First-principles data

InO5RuTi2 [Pmma, no. 51] / r2SCAN+U / mass density: 5.41 g/cc / energy relative to competing phases: 91 meV per atom / total DOS at the Fermi energy: 0.17 per eV per atom
Ge5S4Se [C2/m, no. 12] / r2SCAN / ratio of bulk to shear moduli (K/G): 1.15 / longitudinal speed of sound: 4.98 km/s / shear-wave speed cs: 3.16 km/s / vm: 3.47 km/s / Debye temperature θD: 380 K / κ_min: 0.85 W m-1 K-1
Ac2CoO6Zn [Fm-3m, no. 225] / r2SCAN+U / E above hull: 0.0 meV per atom / mass density: 9.28 g/cc / E_form (SOC): -2.592 eV/atom
Cl5Sb [P63/mmc, no. 194] / r2SCAN+rVV10 / E above hull: 30 meV per atom / cohesion energy: 2.44 eV/atom / mass density: 2.70 g/cc / E_form (SOC): -0.873 eV/atom
cubic LuMg(100) on orthorhombic InGaN2(010) [wurtzite (10-10)] / r2SCAN+rVV10 / minimum distance across the interface d_min: 2.24 Å / interface dipole potential: -0.589 eV
Fe2MoSi [P4/mmm, no. 123] / r2SCAN + spin-orbit coupling / orbital moment per Fe atom (M ∥ c): 0.048 μ_B
C9H10F6O5 [P21, no. 4] / r2SCAN+rVV10 / nearest-neighbour H–O distance: 0.99 Å / nearest-neighbour C–H distance: 1.09 Å / nearest-neighbour C–O distance: 1.22 Å / nearest-neighbour C–F distance: 1.34 Å
BO19Ta7 [Pm, no. 6], temperature: 300 / r2SCAN / c-axis lattice thermal conductivity at room temperature from the Boltzmann transport equation with r2SCAN: 1.34 W m-1 K-1
CdF6FeK2 [I4/mmm, no. 139] / HSE06 / theoretical smallest direct band-gap energy Eg,dir: 2.56 eV
F6Rb2RhTl [Fm-3m, no. 225] / r2SCAN / avg. Bader charge (Rb): 0.92 e / avg. Bader charge (Tl): 0.93 e / avg. Bader charge (Rh): 1.62 e / avg. Bader charge (F): -0.73 e
delafossite AgO2Yb / r2SCAN / mean atomic volume: 15.8 A^3/atom [experiment: volume 14.95 Å³/atom (diffraction)]
Ca2Hf7O16 [R-3], interstitial Ca / r2SCAN with HSE06 band edges / unpaired-electron count n_unp at a net charge of +2: 0.00 / unpaired-electron count n_unp at a net charge of +1: 1 / unpaired-electron count n_unp at a net charge of 0: 0.00
AlSn2Zr5 [I4/mcm, no. 140] / r2SCAN / 5p-projected electron count per Sn site in the occupied bands: 3.1 / band center ε_5p − EF of occupied Sn states: -2.51 eV
AlCl6CoRb [C2, no. 5] / r2SCAN+U+rVV10 / nearest-neighbour Al–Cl distance: 2.33 Å / nearest-neighbour Co–Cl distance: 2.43 Å / nearest-neighbour Rb–Cl distance: 3.23 Å
CsBe2MnCl8 [P-1] / r2SCAN+U+rVV10 / enthalpy of formation: -1.61 eV/atom
CaPd4Sn3Sr2 [P-4m2, no. 115] / r2SCAN / spectral width of the hyperbolic regime: 0.00 eV / absorptive part ε2 of the interband dielectric function averaged from 800 to 2500 nm: 33
AlAs2In [R3m, no. 160] / r2SCAN + spin-orbit coupling / intrinsic Seebeck coefficient along the a axis at 600 K: -512 uV/K / intrinsic Seebeck coefficient along the a axis at 900 K: -335 uV/K / intrinsic Seebeck coefficient along the c axis at 600 K: -796 uV/K / intrinsic Seebeck coefficient along the c axis at 900 K: -558 uV/K
Fe4Ge4Zr3 [Immm, no. 71] / r2SCAN / net magnetic moment μ: 0.00 μ_B/atom
Ge2Sb2SeTe4 [Cm, no. 8], lead at the antimony position (PbSb) (next to 2 Se and 4 Te), 1/8 substitution / PBEsol (remark: doubtful) / energy of substitution: -0.27 eV
ScSbO4 [Pnc2], (110) surface / r2SCAN+rVV10 (remark: a learned potential puts a cut that couldn't be used 0.38 J/m² lower) / surface ionisation potential from a semi-local functional: 7.07 eV / surface electron affinity (semilocal DFT): 3.82 eV
BaMg2P2 [P-3m1, no. 164], chromium at the magnesium position (CrMg) / r2SCAN+rVV10 with HSE06 band edges / ZPL energy for electron capture by the +1 charge state: 0.97 eV / Franck-Condon shift dFC for capture of an electron by a center of charge +1: 0.34 eV / average phonon energy for electron capture in charge state +1: 30 meV / Huang–Rhys factor (lower bound) for electron capture in the +1 charge state: 11.6 / configuration-coordinate crossing-point barrier for electron capture by the +1 charge state: 0.28 eV / luminescence band maximum for radiative capture of an electron by the defect with charge +1: 0.62 eV
Föppl-structure LiO, +1% (11-20) biaxial strain / HSE06+BSE / lowest direct exciton binding energy: 2.559 eV
LiO4RbS [P21/c, no. 14], electron transport / HSE06 + spin-orbit coupling / S (300 K, doping 1e+18 cm⁻³): -421 uV/K / S (300 K, doping 1e+19 cm⁻³): -229 uV/K / S (300 K, doping 1e+20 cm⁻³): -76 uV/K
Ca6S5Se [C2/m, no. 12], uniaxial strain ε = -1% along [100] / vdW-DF3-opt2 / elastic strain energy: 0.674 meV per atom / uniaxial stress (tension positive): -0.922 GPa
Cu2O3 [R-3c, no. 167] / r2SCAN / average Bader volume per Cu atom: 7.5 Å³ / average Bader volume per O atom: 10.6 Å³
Al6RuSi2 [P31m, no. 157] / PBEsol / DOS within ~0.4 eV of EF: 0.302 states/eV per atom
Al5La2Pt3 [Cmc21, no. 36] / r2SCAN / Fermi-level density of states g(EF) in the presence of SOC: 0.49 per eV per atom / atomization energy per atom with SOC: 5.11 eV/atom
NO2SrU [I4/mcm, no. 140] / r2SCAN shifted to the HSE06 gap / direct absorption edge (α = 1 μm⁻¹): 3.71 eV / theoretical absorption edge offset above Eg: 0.41 eV / direct absorption edge (α = 10 μm⁻¹): 5.27 eV / linear absorption coefficient (direct transitions, 589 nm): 0.00 per μm / maximum theoretical PV efficiency for a 0.5-micrometer-thick absorber (direct absorption only): 0.6 %
C6H6CuN8O4 [P21/c, no. 14], (10-2) slab, half a plane of H termination above half a plane of H and CH / r2SCAN+rVV10 / site-projected magnetic moment of the outermost Cu atoms: 0.66 μ_B
N2Ta [C2/m, no. 12] / r2SCAN / mass density: 9.60 g/cc / energy relative to competing phases: 176 meV per atom / cohesion energy: 6.80 eV/atom
As4Pd6Sr [P-6m2, no. 187] / r2SCAN / spectral width of the hyperbolic regime: 0.00 eV / absorptive part ε2 of the interband dielectric function averaged from 800 to 2500 nm: 42
Ca3Ga5 [Cmcm, no. 63] / r2SCAN / F_vib including zero-point energy at 50 K: 27 meV per atom / F_vib including zero-point energy at 100 K: 23 meV per atom / F_vib including zero-point energy at 200 K: 2 meV per atom / F_vib including zero-point energy at 298 K: -30 meV per atom / F_vib including zero-point energy at 600 K: -171 meV per atom / F_vib including zero-point energy at 1000 K: -418 meV per atom